DFT results

Compound, Space group, System, Functional, Result, experiment
ordered Mg₀.₂₅Cd₀.₂₅Zn₀.₅S, "Amm2, #38", -, MACE-MPA-0 (machine-learned potential), lowest optical phonon at the zone centre (negative if imaginary) 54.61 cm⁻¹, -
La2HfZrO7, Cm, at 10 GPa, PBEsol, lowest optical phonon at the zone centre (negative if imaginary) 103.1 cm⁻¹; mean electronic relative permittivity 5.322; long-wavelength refractive index (mean over directions) 2.307, -
CuPdSn₆, "R-3, #148", -, PBEsol, lowest optical phonon at the zone centre (negative if imaginary) 38.74 cm⁻¹, -
Rb₃NbO₄, "I4/mmm, #139", -, MACE-MPA-0 (machine-learned potential), lowest optical phonon at the zone centre (negative if imaginary) -500.8 cm⁻¹, -
CaIrRuGe₂, "I-4m2, #119", -, optB88-vdW, lowest optical phonon at the zone centre (negative if imaginary) 113.3 cm⁻¹, -
ordered Ga₀.₇₅Al₀.₂₅P₀.₅Sb₀.₅, "Pmm2, #25", -, MACE-MPA-0 (machine-learned potential), lowest optical phonon at the zone centre (negative if imaginary) 55.95 cm⁻¹, -
LiZrSe₂, "P-3m1, #164", "ε_[0001] = -1.5%, uniaxial", r2SCAN, lowest optical phonon at the zone centre (negative if imaginary) 145.8 cm⁻¹, -
chalcopyrite CGSe, -, "+1.6% strain along [100], no Poisson relaxation", PBEsol, lowest optical phonon at the zone centre (negative if imaginary) 64.37 cm⁻¹, -
YZr₂N₃, "P-3m1, #164", -, PBEsol, lowest optical phonon at the zone centre (negative if imaginary) 144.2 cm⁻¹, -
MoNiAl2, Fm-3m, +1% biaxial strain in the (001) plane, HSE03, lowest optical phonon at the zone centre (negative if imaginary) 186.4 cm⁻¹, -
Nb₂PdSi₂, "Immm, #71", -, PBEsol, lowest optical phonon at the zone centre (negative if imaginary) 110.5 cm⁻¹, -
hexagonal lanthanum(III) oxide, "P-3m1, #164", "ε_[1-100] = -1.5%, uniaxial", PBEsol, lowest optical phonon at the zone centre (negative if imaginary) 103.3 cm⁻¹; mean electronic relative permittivity 4.882; long-wavelength refractive index (mean over directions) 2.210, "unstrained La2O3 (P-3m1): electronic permittivity 4 (from refractive index squared), refractive index 1.89 (at 2000 nm)"
ordered Cd₀.₅Zn₀.₅S, "P3m1, #156", -, r2SCAN, lowest optical phonon at the zone centre (negative if imaginary) 28.31 cm⁻¹; mean lattice thermal conductivity at 300 K 6.841 W/(m K); lattice thermal conductivity across the c axis at 300 K 7.843 W/(m K); mean lattice thermal conductivity at 300 K with a single isotope of each element 7.047 W/(m K), -
Cu3Au-type PtNi₃, -, -, PET-OMat-S (machine-learned potential), lowest optical phonon at the zone centre (negative if imaginary) 152.7 cm⁻¹, -
damiaoite (PtIn₂), -, -, LDA+SOC, lowest optical phonon at the zone centre (negative if imaginary) 142.6 cm⁻¹, -
BeHgS₂, "R3m, #160", -, PBEsol, lowest optical phonon at the zone centre (negative if imaginary) 57.86 cm⁻¹, -
NbW₃Al₄, "Pm, #6", -, PBEsol, lowest optical phonon at the zone centre (negative if imaginary) 75.87 cm⁻¹, -
Cs₂SrMnBr₆, "P-3m1, #164", -, PBEsol, lowest optical phonon at the zone centre (negative if imaginary) 20.24 cm⁻¹, -
SbAsO₄, "I4₁/a, #88", -, LDA, lowest optical phonon at the zone centre (negative if imaginary) -37.32 cm⁻¹, -
Sc₄SiO₈, "C2/m, #12", -, PBEsol, lowest optical phonon at the zone centre (negative if imaginary) -140.7 cm⁻¹; mean electronic relative permittivity 4.409; long-wavelength refractive index (mean over directions) 2.100, -
CoPt₅Cu₄, "P4/mmm, #123", -, PET-OMat-S (machine-learned potential), lowest optical phonon at the zone centre (negative if imaginary) 38.96 cm⁻¹, -
WAl₂, "Cmcm, #63", at 3 GPa, r2SCAN, lowest optical phonon at the zone centre (negative if imaginary) 132.1 cm⁻¹, -
Ga₄NP₂As, "R3m, #160", at 6 GPa, r2SCAN, lowest optical phonon at the zone centre (negative if imaginary) 55.98 cm⁻¹, -
3R-molybdenum(IV) selenide, -, "ε_[0001] = -1.6%, uniaxial", rev-vdW-DF2, lowest optical phonon at the zone centre (negative if imaginary) 166.0 cm⁻¹; mean lattice thermal conductivity at 300 K 28.47 W/(m K); lattice thermal conductivity across the c axis at 300 K 40.61 W/(m K); lattice thermal conductivity along the c axis at 300 K 4.194 W/(m K); mean lattice thermal conductivity at 300 K with a single isotope of each element 31.09 W/(m K), "unstrained MoSe2 (P63/mmc): thermal conductivity 30 W/(m K) (in the basal plane, 295 K, frequency-domain magneto-optical Kerr effect), thermal conductivity 35 W/(m K) (in the basal plane, 295 K, time-domain thermoreflectance), thermal conductivity 2.5 W/(m K) (along c, 295 K, time-domain thermoreflectance)"